DFT results

With DFT-r2SCAN, we obtain for CuAu-ordered Ga0.5Al0.5As a volume of 23 Å³ per atom.
In the lab, SrO (Fm-3m) shows a volume of 17.19 Å³/atom (298 K, diffraction). With DFT-r2SCAN, we obtain for SrO (space group P63/mmc, hexagonal) a volume of 17 Å³ per atom.
Calculations on Pd7GaGe2 (space group I4/mmm, tetragonal) with DFT-r2SCAN yield a volume of 16 Å³ per atom.
Calculations on Ba2V3F12 (space group P-1, triclinic) with r2SCAN+U yield a volume of 14 Å³ per atom.
With DFT-r2SCAN, we obtain for Ru3Si (space group P4/mmm, tetragonal) a volume of 13 Å³ per atom.
Calculations on Ta4V2FeRu (space group P4/mmm) (1 + 1 superlattice) with PET-OMat-S (machine-learned potential) yield a volume of 15 Å³ per atom.
With PET-OMat-S (machine-learned potential), we obtain for Sr4Te3S (space group Pm-3m) a volume of 36 Å³ per atom.
With DFT-r2SCAN, we obtain for CuCo2FeCr8S16 (space group R3m) a volume of 17 Å³ per atom.